First-principles data

According to PBEsol+DMFT at 600 K with a fixed double counting, corundum-type dititanium trioxide (double counting: fixed, kelvin: 600) has a percentage of magnetic-ion-derived states at the poorer edge of the DMFT gap Eg, reported as 0 if Eg is zero or set by a wide band of 0.0 %.
According to r2SCAN+rVV10, Cs2BiIO6 (Fm-3m) has a computed lowest direct bandgap of 1.67 eV.
At the a calculation of effective masses (r2SCAN on HSE06's structure, without spin-orbit coupling) level, TlIn(BO3)2 (R-3) shows an avg. mh* of 1.62 m_e, a DOS effective mass of electrons mde of 0.49 m_e, a smallest principal value of the conduction-band effective mass tensor of 0.40 m_e, a maximum directional electron effective mass of 0.78 m_e, a CB to CB+1 separation ΔE at the CBM k-point of 3.98 eV and a density of states effective mass of holes mdh of 5.12 m_e.
At the r²SCAN level, NaPbF3 (R3c, no. 161) shows a computed E_gap of 4.9 eV.
At the r2SCAN+U fit to orders level, Mn2CrO6 (P-1, no. 2) (transition: Néel) shows a mean-field Néel temperature T_N from energy mapping of 247 K, a Curie-Weiss temperature from energy mapping of 143 K, a width of the magnon spectrum from mapping the energies of magnetic orders onto a spin model of 130 meV and a magnon velocity from energy mapping of 4.6 km s⁻¹.
According to GGA-PBEsol, HfNbN2 (P-6m2, no. 187) (at the lattice parameters of HfWN2) (remark: doubtful) has a room-temperature resistivity of 25 micro-ohm cm.
At the GGA-PBEsol level, LaRu3B2 (P6/mmm) shows a single-crystal elastic constant C33 of 374.2 GPa, a single-crystal elastic constant C44 of 102.7 GPa, a Γ-point frequency of the computational cell's topmost phonon branch of 694.1 cm-1, a VRH Poisson's ratio of 0.303, a polycrystalline P-wave velocity of 6.182 km s⁻¹ and an isotropic aggregate VS of 3.287 km s⁻¹.
According to r2SCAN+D4, NH2Se2Br2 (P-1, no. 2) has an E_f of -0.1 eV/atom.
According to HSE, IrSeI (Pnma, no. 62) has a computed lowest direct bandgap of 0.88 eV.
According to GGA-PBEsol, carborundum (SiC) (P3m1, no. 156) has a mean atomic volume of 11 A^3/atom. Experiment gives SiC (R3m) a volume of 10.35 Å³/atom (diffraction).
At the r2SCAN+rVV10 level, Cs2NaAu3Bi2 (R3m) shows a bulk modulus B0 of 18 GPa.
According to r²SCAN, NaSrHfNbO6 (F-43m, no. 216) has a mean atomic volume of 13 A^3/atom.
At the r2SCAN+rVV10 level, KRuP (P4/nmm, no. 129) shows a mean atomic volume of 27 A^3/atom.
At the GGA-PBEsol level, AgCuIn2 (Pmm2, no. 25) shows a bulk modulus B0 of 77 GPa.
According to GGA-PBEsol, Ag3Rh (P-6m2, no. 187) (remark: without LO-TO splitting) has a highest Γ-point phonon frequency of 203 cm-1.
According to r²SCAN, ordered Ta0.5Nb0.5B2 (Pmmm, no. 47) has a computed E_gap of 0.0 eV.
According to PET-OMAD-S (machine-learned potential), Al3Cu (Pm-3m) has a mean atomic volume of 15 A^3/atom.
At the r2SCAN+rVV10 level, KNaBe2F6 (C2/c) shows a computed E_gap of 8.3 eV.
At the r²SCAN level, rock-salt TiN (Fm-3m) shows an electron-phonon mass enhancement parameter λ of 0.759 and an electron mean free path at 300 K of 3.714 nm.
At the GGA-PBEsol level, Ga3Sb2As (I-4m2, no. 119) shows a mean atomic volume of 27 A^3/atom.
According to r2SCAN+rVV10, CuBr (Cmcm) has a ρ of 5.11 g cm⁻³, an energy relative to competing phases of 71 meV atom⁻¹ and a cohesive energy (E_coh) of 3.09 eV/atom. Experiment gives CuBr (F-43m) a density of 5.1 g/cm³ and a cohesive energy of 2.9 eV per atom.
At the GGA-PBE level, LiReO4 (P6422) shows a mean atomic volume of 21 A^3/atom. Experiment gives LiReO4 (P-1) a volume of 14.47 Å³/atom (diffraction).
At the r²SCAN level, Cu2ZnO4 (I41/amd, no. 141) shows an E_f of -0.9 eV/atom.
According to GGA-PBEsol, frankdicksonite (barium difluoride) has a ρ of 5.053 g cm⁻³. Experiment gives it a density of 4.9 g/cm³.